r²SCAN+rVV10 predicts that C₁₄H₁₂CoF₂O₆ (P2₁/c, No. 14) has a m(Co) of 2.58 Bohr magnetons.
r2SCAN gives Cr₄CuGaSe₈ (F4̄3m, No. 216) an averaged Cu self-IFC of 65 N/m, an averaged Ga self-IFC of 134 N/m, an averaged Cr self-IFC of 171 N/m and an averaged Se self-IFC of 139 N/m.
r2SCAN gives CrPtV₆ (Amm2, No. 38) a ρ × λ (worst axis) of 11.1 ×10⁻¹⁶ Ω m² and a transport spin polarisation of -19 %.
r2SCAN gives NpRu2Si2 (I4/mmm) a 6d orbital population per Np atom (occupied states) of 2.4, a centre of gravity of the occupied Np 6d states with respect to the Fermi energy of -3.10 eV, a 5f orbital population per Np atom (occupied states) of 4.0, a centre of gravity of the occupied Np 5f states with respect to the Fermi energy of -0.90 eV, a 4d orbital population per Ru atom (occupied states) of 7.5 and a centre of gravity of the occupied Ru 4d states with respect to the Fermi energy of -2.62 eV.
r2SCAN predicts that Pt4Si (P4/nmm) has an a-axis resistivity at 300 K of 9.8 μΩ-cm and a c-axis resistivity at 300 K of 19 μΩ-cm.
TASK gives beta-MoSi₂ a computed ε(lowest unoccupied) − ε(highest occupied) of 0.169 eV.
r²SCAN+D3(BJ) gives C₆Cl₄O₂ (P2₁/c, No. 14) a V/N of 17 Å³/atom. As measured, it has a volume of 16.71 Å³/atom (123 K, diffraction).
r2SCAN gives Ag₃CrFO₄ (P4̄3m, No. 215) (remark: signs depend on the cell's orientation) a SHG coefficient d14 of 13.1 pm/V.
r²SCAN with HSE06 band edges gives Ba-site K in Ba₅O₉Pt₂ (P321, No. 150) (Wyckoff 2d, x = 1/3, y = 2/3, z = 0.25) (remark: further charges may be stable) a PL FWHM (300 K, electron capture, initial charge 0) of 0.51 eV.
r2SCAN gives AgCaSr₂ (Pnma, No. 62) an average Bader charge of Sr of 1.05 e, an average Bader charge of Ca of 0.50 e and an average Bader charge of Ag of -2.60 e.
r²SCAN+rVV10 gives amorphous Zr87Y13 oxide (remark: a learned potential made the glass) a density of 5.59 g/cm^3.
r²SCAN+U gives F₆K₂MoNa (Fm3̄m, No. 225) (remark: has imaginary modes; without LO-TO splitting) a highest Γ-point phonon frequency of 558 cm⁻¹.
PBE predicts that BLiO₃Sr (P2₁/c, No. 14) has a computed minimum direct band gap of 4.62 eV.
r2SCAN predicts that BaMg2AuGe (I4mm) has a ρ × λ (worst axis) of 19.9 ×10⁻¹⁶ Ω m².
r²SCAN+rVV10 with HSE06 band edges gives interstitial Ti in h-BN (P63/mmc) (in the growth that favours it most) a midgap formation energy of 4.49 eV.
HSE06 predicts that CGaW₂ (R3m, No. 160) (same cell size and shape as V₂GaC) has a computed VBM–CBM gap of 0.0 eV.
r²SCAN+rVV10 gives RbTlBr4 (Pnna) a V/N of 37 Å³/atom.
r2SCAN gives wurtzite BP (P63mc) (-3% biaxial strain in the (0001) plane) an a-axis length of 3.092 Å, a c-axis lattice parameter of 5.306 Å, a density of 3.159 g/cm^3, an average nearest-neighbor distance of 1.912 Å, a minimum first-shell distance around B of 1.912 Å and a maximum distance from B to its first-shell neighbors of 1.969 Å. When unstrained BP (cubic, F-43m) is measured, the density is 2.97 g/cm³ (theoretical density).
r2SCAN predicts that LiYb3Cd2 (P-3m1) has a Vzz at the Li nucleus of -0.01 ×10²¹ V/m², a Vzz at the Cd nucleus of 1.52 ×10²¹ V/m² and a η of the EFG at Cd of 0.00.
r²SCAN+rVV10 gives CsGdSe₄ (P4/nbm, No. 125) a density of states effective mass for electrons of 2.1 m₀, an effective density of states for electrons at T = 300 K of 7.5e+19 cm^-3, an energy of the next same-spin conduction band above the lowest conduction band of 0.25 eV, a valence-band hole effective mass of 0.53 m₀, a mh* (DOS) of 1.2 m₀ and a Nv at 300 K of 3.5e+19 cm^-3.
PBEsol predicts that ordered In₀.₂₅Ga₀.₇₅P (Pm, No. 6) (at 3 GPa) has a lowest Γ-point phonon frequency excluding acoustic modes (imaginary reported as negative) of 50.32 cm⁻¹.
r²SCAN+U predicts that a neutral O vacancy in As₂Co₂O₇ (P2₁/c, No. 14) has a change in net magnetic moment per vacancy of 0.00 Bohr magnetons.
r²SCAN+rVV10 predicts that melt-quenched amorphous GePSeS (atomic ratio Ge:P:Se:S = 21:6:65:8) (remark: a learned potential made the glass) has a density of 3.93 g/cm^3.
r2SCAN gives Sc₃Y₂ (R3̄m, No. 166) a magnetization M of 0.6 Bohr magnetons per atom.
r2SCAN gives MgMnPd (P4/mmm, No. 123) a density of 6.30 g/cm^3, a decomposition energy ΔEd (compound minus competing phases) of 52 meV/atom, an atomisation energy per atom of 3.44 eV per atom and a total density of states (TDOS) at EF of 0.45 per eV per atom.
r²SCAN with HSE06 band edges gives a F vacancy in AlBaFO₄Sr₂ (I4/mcm, No. 140) a zero-phonon transition energy for hole capture by the q = 0 defect of 3.20 eV, a mean phonon energy ħω for hole capture at q = 0 of 44 meV and an emission peak energy for radiative hole capture in charge state 0 of 2.27 eV.
r²SCAN+rVV10 gives CsAuBr2Cl6 (P1) an energy above the hull (EAH) of 33 meV/atom, an atomisation energy per atom of 2.29 eV per atom, a density of 3.77 g/cm^3 and a ΔHf (incl. SOC) of -0.751 eV per atom.
vdW-DF2 predicts that TaMn2 (P63/mmc) has an a-axis length of 4.894 Å and a c-axis lattice parameter of 8.072 Å. In the lab, it shows a = 4.806, c = 7.952 Å (diffraction).
r2SCAN predicts that GeO₂ (I4̄m2, No. 119) (remark: signs depend on the cell's orientation) has a Pockels coefficient r13 of 1.95 pm/V and a Pockels coefficient r51 of 1.62 pm/V.
r2SCAN predicts that AgAu₂In₃Y₃ (P6̄2m, No. 189) has a ρ × λ (worst axis) of 60.7 ×10⁻¹⁶ Ω m².
r2SCAN gives GaNi₅ (Cmmm, No. 65) an average Bader charge of Ni of -0.09 e and an average Bader charge of Ga of 0.45 e.
Boltzmann equation in r²SCAN, with Sn's mass set to 91.2 gives Zr3SnO8 (P1) (temperature: 300, grain: 20, mass of: Sn, mass: 91.2) a coherence fraction κC/(κP + κC) at 300 K from r2SCAN BTE calculations with one element's mass modified of 6.44 %, a four-phonon contribution to the total scattering rate of heat-carrying phonons at 300 K with one element's mass modified (BTE, r2SCAN) of 3.6 %, a Λ50 at 300 K (phonon BTE, r2SCAN, mass of one element changed) of 32.1 nm, a r2SCAN phonon thermal conductivity in the a direction at 300 K from Boltzmann transport theory with one element's mass artificially altered of 7.16 W/(m·K), a b-axis lattice thermal conductivity at 300 K (BTE, r2SCAN) with the atomic mass of one element changed of 6.60 W/(m·K) and a r²SCAN Boltzmann transport lattice thermal conductivity κ_lat along c at 300 K with an artificial mass for one element of 6.08 W/(m·K).